Calculated properties

## RaPbBr₄ in P4/mmm
r2SCAN+rVV10 results
crystal density: 5.74 g/cm³
energy relative to the most stable decomposition products: 54 meV/atom
E_coh per atom: 3.51 eV atom⁻¹

## CoMnO₄ in P-42₁m
r2SCAN results
volume per atom: 8.8 A^3/atom

## LaIr2Ga3 in P6/mmm
r2SCAN results
net magnetic moment μ: 0.00 μB per atom

## WC-type NbN, pressurized to 1.5 GPa
AM05 results
remark: doubtful
ħω_p,c: 1.429 eV
expt.: NbN (Fm-3m): plasma energy 9.15 eV (film, Drude-Lorentz fit to a published dielectric function)

## magnesium-doped 4H-SiC with a doping concentration of 10^16.7 cm⁻³, grown at 1800 °C, an anion share of 1 and a hydrogen pressure of 10^−1 bar
r2SCAN results
remark: hydrogen from H2 or its compound with the anion, whichever gives it the lower chemical potential
acceptor level measured from the valence-band edge: 0.268 eV
chemical potential excess over saturation: -0.105 eV

## IrS₂ in P4₂/mnm
r2SCAN results
volume per atom: 17.7 A^3/atom
expt.: IrS2 (Pnma): volume 16.54 Å³/atom (diffraction)

## hexagonal ZnTe in P6₃mc, pressurized to 3 GPa
PBEsol results
mh* (harmonic average over directions): 0.242 mₑ
G_VRH: 23.58 GPa
VRH Young's modulus: 62.94 GPa
C11: 97.16 GPa
C12: 50.91 GPa
expt.: ZnTe (F-43m) at ambient pressure: shear modulus 23.5 GPa, Young's modulus 61.1 GPa; ZnTe (zincblende, F-43m) at ambient pressure: hole mass 0.68 m_e (300 K)

## Fr₂AgAsBr₆ in P4mm
HSE06 results
calculated VBM–CBM gap: 0.71 eV